Computed values

GGA-PBEsol gives rock-salt SrS (space group Fm-3m) a mean atomic volume of 27 Å³/atom. Experiment gives SrS (Fm-3m) a volume of 27.14 Å³/atom (diffraction).
r²SCAN gives Ni4CaGe2 (space group P4_2/mnm, #136) a density ρ of 7.14 g/cc, an energy relative to the most stable decomposition products of 15 meV/atom, an E_coh per atom of 4.46 eV/atom and a DOS at EF of 0.61 per eV per atom.
GGA-PBEsol gives fluorite-type Ga2Au (under 10 GPa) (remark: doubtful) an electron-phonon coupling strength λ of 0.476. In the lab, Ga2Au (fluorite, Fm-3m) at ambient pressure shows an electron–phonon coupling constant of 0.442 (single crystal, by McMillan's formula, from measured Tc, assuming mu* = 0.1).
r²SCAN+rVV10 gives SnPbTe4 (space group P3m1, #156) a width of the hyperbolic energy window of 0.00 eV, a C* of 1, a lightness index L* of 92, an a* of -1, a color coordinate b* of 0.00 and a lowest of the three principal plasma energies of 4.70 eV.
r²SCAN predicts that InScN2 (space group P3m1, #156) ((0001) plane strained biaxially by +3.6%, remaining dimensions unchanged) has a calculated lowest direct bandgap of 1.577 eV.
r²SCAN predicts that Hg1201 (space group P4/mmm, #123) has a magnetic moment of 0.0 μ_B/atom.
an optimally tuned hybrid (PBE-based) gives MgSiO4H2 (space group Pm, #6) a calculated difference between the minimum direct gap and the fundamental gap with the optimally tuned hybrid functional of 0.00 eV, a short-range HFX fraction αSR (tuned) of 35.2 % and a mean-square spread of the Wannier orbital chosen for optimal tuning of 0.91 Å².
r²SCAN gives BaBi2Sb2O9 (space group I4/mmm) an electron effective mass of 0.43 m0.